| crystal | space group | system | theory | remark | result | measured |
|---|---|---|---|---|---|---|
| CuTaO3 | Pnma | holes | HSE06 + SOC | The holes are so heavy that they may hop rather than move in bands, which the calculation assumes | Seebeck coefficient at 900 K (doping 1e+18 per cm³) 878 μV/K; Seebeck coefficient at 900 K (doping 1e+19 per cm³) 680 μV/K; Seebeck coefficient at 900 K (doping 1e+20 per cm³) 482 μV/K; Seebeck coefficient at 900 K (doping 1e+21 per cm³) 283 μV/K | - |
| MnPt2Ga | Fm-3m | - | DFT (r2SCAN) | - | lowest optical phonon at the zone centre (negative if imaginary) 79.45 cm⁻¹ | - |
| Hf2TiS6 | P-3m1 | +2% equibiaxial strain in (0001), other strain components zero | MACE-MPA-0+D3(BJ) (machine-learned potential) | - | lowest optical phonon at the zone centre (negative if imaginary) -78.01 cm⁻¹ | - |
| CrNi4Pt7 | P-1 | - | DFT (r2SCAN) | - | resistivity times mean free path along worst axis 13.4 ×10⁻¹⁶ Ω m²; spin polarisation of current 3 % | - |
| Sc4AuZn3 | P4/mmm | - | DFT (r2SCAN) | - | shear modulus 51.6 GPa; Young's modulus 130 GPa; Poisson ratio 0.26; density 6.38 g/cm³; hydrostatic bulk modulus 90.3 GPa; universal anisotropy index 0.90 | - |
| TiW | P2_1/m | - | DFT (r2SCAN) | - | bulk over shear modulus 3.58; Debye temperature 280 K; minimum lattice thermal conductivity 0.78 W/(m K) | - |
| ErPdP | Pnma | conduction electrons | r²SCAN + SOC | The undoped crystal's own electrons and holes change the coefficient by 10 μV/K or more up to 10²⁰ per cm³ at 300 K, up to 10²⁰ at 600 K and up to 10²⁰ at 900 K, and the second set's often at heavier doping and lower temperature too. Those values hang on the overlap, and on giving electrons and holes the same relaxation time. r2SCAN can close a real gap. In the DFT code and without spin-orbit coupling, HSE06 gives these bands no gap | Seebeck coefficient at 300 K (doping 1e+18 per cm³) -21 μV/K; Seebeck coefficient at 300 K (doping 1e+19 per cm³) -63 μV/K; Seebeck coefficient at 300 K (doping 1e+20 per cm³) -118 μV/K; Seebeck coefficient at 300 K (doping 1e+21 per cm³) -42 μV/K | - |
| Zn6SnO8 | Fm-3m | - | rigid-ion Morse (force field) | - | lowest optical phonon at the zone centre (negative if imaginary) 75.88 cm⁻¹ | - |
| Y3BiO7 | Cmcm | - | DFT (r2SCAN) | - | electron Frohlich coupling 2.33; electron polaron binding 137 meV; electron polaron mass 1.1 m_e; hole Frohlich coupling 3.87; hole polaron binding 237 meV; mean longitudinal polar phonon 57 meV | - |
| RbAu3S2 | P-3m1 | - | PET-MAD-S 1.6+D3(BJ) (machine-learned potential) | - | formation energy -0.52 eV per atom | - |
| Ag4CuTe3Se8 | C2/m | - | DFT (r2SCAN) | - | field gradient Vzz (Cu) 0.47 ×10²¹ V/m²; field gradient's asymmetry (Cu) 0.48; quadrupole coupling size (Cu) 2.51 MHz; highest NQR line (Cu) 1.30 MHz | - |
| Sr2NiSi3 | Fmmm | - | DFT (r2SCAN) | - | bulk modulus 70 GPa | - |
| Sr7Y2O10 | R-3m | gap: G0W0 | G0W0 from r²SCAN | - | calculated least direct gap by G0W0, before the exciton 5.86 eV | - |
| P-4m2 Ga2AsP(112) [zincblende (110)]/I-42d zinc silicon arsenide (110) stack, fit 2 | - | - | hybrid DFT (HSE06) | not checked against measurements | valence offset (film less substrate) -0.07 eV; conduction offset (film less substrate) 0.01 eV | - |
| Y2TeSe2 | Immm | Fe on Y's site, in the growth that favours it most | r²SCAN+rVV10 with HSE06 band edges | - | formation energy with Fermi level at valence band top (charge +3) 2.29 eV; formation energy with Fermi level at valence band top (charge +1) 1.63 eV; formation energy with Fermi level at valence band top (charge 0) 1.75 eV; formation energy with Fermi level at valence band top (charge -1) 2.71 eV; formation energy with Fermi level at valence band top (charge -2) 4.91 eV; formation energy with Fermi level at valence band top (charge -3) 7.79 eV | - |
| C11H11FO2 | P2_1 | - | r²SCAN+rVV10 | - | mean Bader basin volume (C) 9.1 Å³; mean Bader basin volume (H) 6.1 Å³; mean Bader basin volume (O) 14.5 Å³; mean Bader basin volume (F) 15.7 Å³ | - |
| ordered Hg0.5Cd0.5Te | P-4m2 | Fe substituting for Cd, defect formation energy minimized over growth conditions | r²SCAN+rVV10 with HSE06 band edges | - | formation energy with Fermi level at valence band top (charge +1) 0.08 eV; formation energy with Fermi level at valence band top (charge 0) 0.39 eV; formation energy with Fermi level at valence band top (charge -1) 1.52 eV | - |
| calcite-type FeBO3 | R-3c | - | r²SCAN+U | - | largest atomic moment 4.05 μB; magnetisation 0.00 T; lead of parallel spins over the best other order -111 meV per magnetic atom | ordered moment 4.7 μB (for Fe, at 77 K), saturation magnetisation 0.0115 T (300 K, weak net magnetisation of antiferromagnet) |
| Nb2VFe | P4/mmm | - | r²SCAN + SOC | - | orbital moments (spins along c, Nb) -0.007 μB; orbital moments (spins along c, Fe) 0.035 μB; orbital moments (spins along a, Nb) -0.008 μB; orbital moments (spins along a, V) -0.020 μB | - |
| Nb3SnS6 | P6322 | - | BEEF-vdW | - | density of states within about 0.4 eV of the Fermi level 0.369 states/eV per atom | - |
| Na4AgF5 | Immm | S substituting for F, Wyckoff 2d, x = 0.5, y = 0, z = 0.5 | r²SCAN with HSE06 band edges | further charges may be stable | zero phonon line (electron capture at charge 0) 1.72 eV; relaxation energy (electron capture at charge 0) 1.05 eV; mean phonon energy (electron capture at charge 0) 36 meV; lower bound on the Huang Rhys factor (electron capture at charge 0) 28.9; classical barrier to nonradiative capture (electron capture at charge 0) 0.11 eV; emission peak if radiative (electron capture at charge 0) 0.67 eV | - |
| Sc6AgGa5 | Cmmm | - | DFT (r2SCAN) | - | bulk modulus 86 GPa | - |
| LaC2 | C2/c | - | DFT (r2SCAN) | - | mean Bader basin volume (La) 20.9 Å³; mean Bader basin volume (C) 15.5 Å³ | - |
| ZrMnRh2 | Fm-3m | - | r²SCAN + SOC | - | orbital moments (spins along a, Mn) 0.008 μB; orbital moments (spins along a, Rh) 0.022 μB | - |